DFT results

tetragonal YbMg4S5 (I4/m) by r2SCAN -> net spin moment 0.00 Bohr magnetons per atom
hexagonal Na3Sr9P7 (P-6) by r2SCAN -> theoretical energy band gap 1.47 eV
rock salt tin arsenide, at 4.5 GPa by WC -> near-Fermi-level density of states (DOS, window half-width ≈ 0.2 eV) 0.303 states/eV per atom, average Fermi velocity 15.33 10⁵ m/s
orthorhombic BiBrCl2 (Pnma) by r²SCAN+D4 -> crystallographic density D_x 5.21 g cm⁻³, energy relative to competing phases 21 meV atom⁻¹
K3Co4F13 (I4/mmm) by r2SCAN -> crystallographic density D_x 3.94 g cm⁻³, atomisation energy per atom 4.12 eV per atom
cadmoselite (cadmium selenide) by PET-OMat-S (machine-learned potential) -> directionally averaged lattice thermal conductivity κ_L at 300 K 8.485 W/m·K, lattice thermal conductivity κ_⊥ (normal to c) at 300 K 7.956 W/m·K, c-axis component of the lattice thermal conductivity tensor at 300 K 9.543 W/m·K, direction-averaged lattice contribution to the thermal conductivity at 300 K with every element isotopically pure 8.657 W/m·K; vs experiment: thermal conductivity = 9 W/(m K) (295 K), thermal conductivity = 6.2 W/(m K) (hexagonal, point group 6mm, single crystal, in the basal plane, 293 K), thermal conductivity = 6.9 W/(m K) (hexagonal, point group 6mm, single crystal, along c, 293 K)
CdZn2SeTe2 (Cm) by r2SCAN -> theoretical minimum direct band gap 1.228 eV
hexagonal Cs3FeO3 (P-62m) by r2SCAN -> formation enthalpy -1.46 eV per atom
Y2CuSi3 (P6/mmm) by r2SCAN -> crystallographic density D_x 4.82 g cm⁻³, energy relative to competing phases 12 meV atom⁻¹, atomisation energy per atom 5.14 eV per atom, density of states at the Fermi level 0.31 per eV per atom
tetragonal PtAlCu2 (I-4m2) by EAM (force field) -> average volume per atom 13.1 Å^3/atom
rhombohedral Li3AsSe3 (R3m) by HSEsol -> average volume per atom 21.1 Å^3/atom
rhombohedral Pb3ScF9 (R-3) by r²SCAN+rVV10 -> net spin moment 0.00 Bohr magnetons per atom
tetragonal HfZrAlN3 (I4mm) by PET-OMAD-S (machine-learned potential) -> stiffness matrix element C44 144.8 GPa, ν (Hill average) 0.222, longitudinal acoustic velocity (polycrystalline average) 7.254 km s⁻¹, polycrystalline shear wave velocity 4.338 km s⁻¹, elastic Debye temperature θ_D 647.9 K
orthorhombic KAuSe (Cmme) by r²SCAN+rVV10 -> lowest Γ-point optical vibrational wavenumber 53 cm⁻¹, highest zone-centre vibrational frequency including the LO shift 261 cm⁻¹
rhombohedral potassium azide (KN3) (R-3m) by SevenNet-l3i5 (machine-learned potential) -> stiffness matrix element C11 30.54 GPa, stiffness matrix element C12 15.62 GPa, stiffness matrix element C13 15.71 GPa, stiffness matrix element C33 50.69 GPa, stiffness matrix element C44 0.04 GPa
trigonal Ru2CuNi (P3m1), lattice parameters set to Ru2IrNi values by PBEsol -> phonon-induced electrical resistivity parallel to the basal plane at 300 K 16.98 uOhm cm, ρ_ph(300 K) along c 21.60 uOhm cm, electron-phonon mass enhancement parameter λ 0.403, electron mean free path λ (300 K) 4.799 nm
cubic Mn3ZnN (Pm-3m) by PBE (remark: not the ground state) -> softest optical mode frequency at q = 0 (negative if unstable) 157.3 cm⁻¹
cubic Cs2Co2O5 (P-43m) by r²SCAN+U -> crystallographic density D_x 3.85 g cm⁻³, energy relative to competing phases 163 meV atom⁻¹
antifluorite Rb2Te (Fm-3m), -2% uniaxial strain along [001] by TASK -> theoretical energy band gap 4.40 eV; vs experiment: unstrained Rb2Te (phase not stated): band gap = 3.3 eV
CaF2-type cobalt disilicide, -3% [001] uniaxial strain, lateral dimensions fixed by optB88-vdW -> near-Fermi-level density of states (DOS, window half-width ≈ 0.2 eV) 0.342 states/eV per atom, average Fermi velocity 7.421 10⁵ m/s, energy difference ΔE with respect to the unstrained lattice 8.583 meV atom⁻¹, stress along the uniaxial loading direction (positive for tension) -7.420 GPa
B3 zinc(II) oxide, +2% [001] uniaxial strain, lateral dimensions fixed by PBEsol -> theoretical energy band gap 0.57 eV; vs experiment: unstrained ZnO (zinc blende, F-43m): band gap = 3.27 eV
elpasolite K2NaNiF6, bands: r2scan by r2SCAN -> energy width W of the d bands nearest the Fermi level 0.33 eV, largest hopping integral in the frontier d bands 0.031 eV, variation in orbital energy among the frontier d orbitals 0.00 eV
monoclinic (S2Cl2)(I2) (C2/c) by rev-vdW-DF2 -> average volume per atom 34.3 Å^3/atom
cubic Tl3VSe4 (I-43m) by PBE -> formation enthalpy -0.56 eV per atom
Y3Mn2Si3 (Cmcm) by r2SCAN -> maximum local magnetic moment 3.50 μ_B, saturation magnetic polarisation J_s 0.00 T, absolute DOS spin polarization at E_F 0.0 %, energetic preference for ferromagnetism over the lowest-lying alternative ordering -59 meV per magnetic atom
Tl4ZrO4 (P42/m) by r²SCAN+rVV10 -> formation enthalpy -1.69 eV per atom
rhombohedral KZn2(BO3)Cl2 (R32) by r2SCAN -> average volume per atom 20.7 Å^3/atom
nickeline (NiAs) (P63/mmc), at 4 GPa by PBEsol -> K_0 173 GPa
trigonal MgZnSSe (P3m1) by LDA -> theoretical energy band gap 1.51 eV
cubic FeRh2Zn (Fm-3m) by r2SCAN -> maximum local magnetic moment 3.38 μ_B, saturation magnetic polarisation J_s 0.97 T, absolute DOS spin polarization at E_F 18 %, energetic preference for ferromagnetism over the lowest-lying alternative ordering 67.8 meV per magnetic atom
tetragonal BaThV2O8 (I-4m2) by DD-r²SCANH with spin-orbit coupling -> E_g^dir − E_g (DD-r2SCANH) 0.09 eV
orthorhombic CsAuS (Cmcm) by HSE06 -> theoretical minimum vertical gap between the valence and conduction bands 2.96 eV